DFT-HSE06 gives LaZrTa3O11 (space group C2) a calculated smallest direct gap of 5.07 eV.
DFT-HSE06 predicts that scandium molybdate (Sc₂Mo₃O₁₂) (space group R3̄c) has a calculated smallest direct gap of 5.19 eV.
DFT-HSE06 gives CaFe₂P₂O₉H (space group Pbam) a calculated smallest direct gap of 1.11 eV.
DFT-HSE06 predicts that Ag₃RbCs₂Sb₂ (space group R3̄m) has a calculated smallest direct gap of 2.04 eV, a calculated band gap in the presence of spin-orbit coupling of 1.78 eV and a calculated direct band gap with SOC of 2.02 eV.
r2SCAN+rVV10 predicts that Gd₂(C₃H₂O₆)₃·6H₂O (space group R32) has a calculated smallest direct gap of 4.43 eV.
DFT-HSE06 gives LiGe₂N₃ (space group Cmc2₁) a calculated smallest direct gap of 4.43 eV, a calculated band gap in the presence of spin-orbit coupling of 4.43 eV, a mass density of 4.87 g cm⁻³ and a decomposition energy (negative if stable) of -114 meV per atom. In experiments on it, the band gap is 3.9 eV (powder, diffuse reflectance) and the optical gap is 3.9 eV (at room temperature, by diffuse reflectance, on a powder).
DFT-HSE06 gives Lu2Pd2O7 (space group Fd-3m) a calculated smallest direct gap of 3.01 eV and a calculated band gap in the presence of spin-orbit coupling of 2.79 eV.
DFT-HSE06 gives Fe₂YO₄ (space group C2/m) a calculated smallest direct gap of 0.90 eV.
r2SCAN+U gives PuLiRbCl₆ (space group P3̄1c) a calculated smallest direct gap of 1.67 eV and a calculated band gap in the presence of spin-orbit coupling of 1.56 eV.
r2SCAN+rVV10 gives BiAsSe₃ (space group P2₁/m) a calculated smallest direct gap of 0.88 eV and a calculated band gap in the presence of spin-orbit coupling of 0.14 eV.
DFT-HSE06 predicts that YKGeCl₆ (space group P3̄1c) has a calculated smallest direct gap of 5.17 eV and a calculated band gap in the presence of spin-orbit coupling of 5.11 eV.
DFT-HSE06 predicts that Ti(HPO₄)₂·H₂O (space group P2₁/c) has a calculated smallest direct gap of 4.97 eV and a calculated band gap in the presence of spin-orbit coupling of 4.94 eV.